First-principles data

Within HSE, Al on Zn's site next to Li on Zn's site in wurtzite ZnO (space group P63mc) (remark: Li_Zn probably holds its hole too weakly here) is found to have a binding energy (positive if they attract) (Fermi level at mid-gap) of 0.55 eV and a binding energy (positive if they attract) (Fermi level at the conduction band's bottom) of 0.55 eV.
Electrons as charge carriers in GaZr2P3O12 (space group R-3c, #167) was studied in r²SCAN with spin–orbit coupling (remark: The electrons are so heavy that they may hop rather than move in bands, which the calculation assumes), where its highest power factor over relaxation time (300 K) equals 7.7 ×10¹⁰ W/(m K² s), its highest power factor over relaxation time (600 K) equals 7.9 ×10¹⁰ W/(m K² s) and its highest power factor over relaxation time (900 K) equals 8.4 ×10¹⁰ W/(m K² s).
Within r²SCAN+rVV10 shifted to the HSE06 gap, Hg5TlCl11 (space group C2/m, #12) is found to have a refractive index at 589 nm (at 4° from a) of 1.92, a refractive index at 589 nm (along b) of 1.93 and a refractive index at 589 nm (nearly perpendicular to the ab plane) of 2.20.
CoFeAlO4 (space group P4122) was studied in r²SCAN+U, where its nearest neighbours (Al–O) equals 1.91 Å, its nearest neighbours (Co–O) equals 1.97 Å and its nearest neighbours (Fe–O) equals 2.02 Å.
Experimentally, NbC (Fm-3m) has a shear modulus of 198 GPa (room-temperature experiment of Brown et al. 1966) and a Young's modulus of 580 GPa. Experimentally, NbC (cubic, Fm-3m) has a Poisson's ratio of 0.22 (293 K). Within r²SCAN, NbC (space group F-43m) is found to have a density of states within about 0.2 eV of the Fermi level of 0.435 states/eV per atom, a mean Fermi velocity of 5.937 10⁵ m/s, a shear modulus (Hill average) of 76.84 GPa, a Young's modulus (Hill average) of 206.1 GPa, an energy relative to the rocksalt structure of 541.5 meV/atom and a Poisson's ratio (Hill average) of 0.341.
Cr3Ti2Si4 (space group P21/c, #14) was studied in r²SCAN, where its electrons per atom (filled shells, Ti 3d) equals 3.0, its band centre from the Fermi level (filled shells, Ti 3d) equals -2.24 eV, its electrons per atom (filled shells, Cr 3d) equals 5.4, its band centre from the Fermi level (filled shells, Cr 3d) equals -2.20 eV, its electrons per atom (filled shells, Si 3p) equals 2.9 and its band centre from the Fermi level (filled shells, Si 3p) equals -4.04 eV.
Within HSE, the point defect H_{i} in Sc2CF2 (space group P-3m1, #164) (remark: further charges may be stable) is found to have a transition level above valence band (+1/-1) of 1.71 eV and a transition level below conduction band (+1/-1) of 0.14 eV.
Electrons in BaAg2SnSe3S (space group P1) was studied in HSE06 with spin–orbit coupling, where its Seebeck coefficient at 300 K (doping 1e+18 per cm³) equals -331 μV/K, its Seebeck coefficient at 300 K (doping 1e+19 per cm³) equals -150 μV/K and its Seebeck coefficient at 300 K (doping 1e+20 per cm³) equals -42 μV/K.
Zr4PtC2 (space group Cmcm) was studied in r²SCAN, where its unscreened plasma energy of free electrons equals 3.27 eV, its least unscreened plasma energy over polarisations equals 1.69 eV, its lowest plasmon equals 15.78 eV, its sunlight absorbed by an opaque piece equals 47 %, its daylight through a 10 nm film equals 35 % and its width of hyperbolic range equals 0.00 eV.
Nb3Mo3AlSn (space group R3) was studied in r²SCAN+rVV10, where its volume equals 16.8 Å³/atom.
Within r²SCAN, orthorhombic perovskite ZrCaS3 is found to have a mean longitudinal polar phonon of 39 meV.
Ce15B8N25 (space group R-3c, #167) was studied in HSE, where its energy of formation equals -1.42 eV/atom.
Within r²SCAN+rVV10, Cs3SbSe3 (space group P213, #198) is found to have an elastic constant (C11) of 21.5 GPa, an elastic constant (C12) of 8.4 GPa and an elastic constant (C44) of 5.2 GPa.
TiAuF6 (space group P-1, #2) was studied in r²SCAN+U+rVV10, where its elastic constant (C11) equals 67.2 GPa, its elastic constant (C12) equals 15.4 GPa, its elastic constant (C13) equals 32.4 GPa, its elastic constant (C22) equals 40.1 GPa, its elastic constant (C23) equals 21.8 GPa and its elastic constant (C33) equals 52.2 GPa.
Ag6SrGe2 (space group P4/mmm, #123) was studied in r²SCAN, where its plasma frequency equals 5.32 eV, its rms Fermi velocity equals 8.95 ×10⁵ m/s, its resistivity times mean free path equals 16.2 ×10⁻¹⁶ Ω m², its lowest plasma frequency equals 5.28 eV, its highest plasma frequency equals 5.39 eV and its resistivity times mean free path along best axis equals 15.9 ×10⁻¹⁶ Ω m².
GeTeSe glass (atomic ratio Ge:Te:Se = 30:54:16) was studied in r²SCAN with HSE06's shift (remark: a learned potential made the glass; this method failed a lab check: Tauc gap, between like materials), where its theoretical Tauc gap equals 0.640 eV.